compound	space group	system	functional	result	experiment
zircon-type CrYO₄	-	-	revPBE	K0 114 GPa	bulk modulus = 136 GPa (zircon, powder, 300 K, high-pressure XRD)
orthorhombic Ga₄CaSrO₈	Imm2, No. 44	n-type conduction	HSE06+SOC	absolute Seebeck coefficient S(T = 300 K) at doping level N = 1e+18 cm⁻³ -365 μV K⁻¹; absolute Seebeck coefficient S(T = 300 K) at doping level N = 1e+19 cm⁻³ -178 μV K⁻¹; absolute Seebeck coefficient S(T = 300 K) at doping level N = 1e+20 cm⁻³ -52 μV K⁻¹	-
C40 NbSi₂(112̄0) surface	-	t_film = 4.0 Å	r²SCAN+SOC	E_vac − EF 4.3 eV	NbSi2 (P6222): work function = 4.18 eV (298 K)
triclinic C₁₂H₈I₄N₂O₂Ru	P1̄, No. 2	-	r²SCAN+rVV10	E_form -0.2 eV atom⁻¹	-
orthorhombic SnK₂P₂	Ibam, No. 72	-	QSGW	Eg^dir (QSGW) 3.15 eV	-
La2Ag4Al5	Immm	-	r2SCAN	DOS at the Fermi level 0.27 per eV per atom	-
rhombohedral Zn₇Pd₂Ca₃	R3̄m, No. 166	-	r2SCAN	volume 18 Å^3/atom	-
Nb₂PdTe₆	-	2D sheet	r2SCAN	E_vac − EF 4.8 eV	-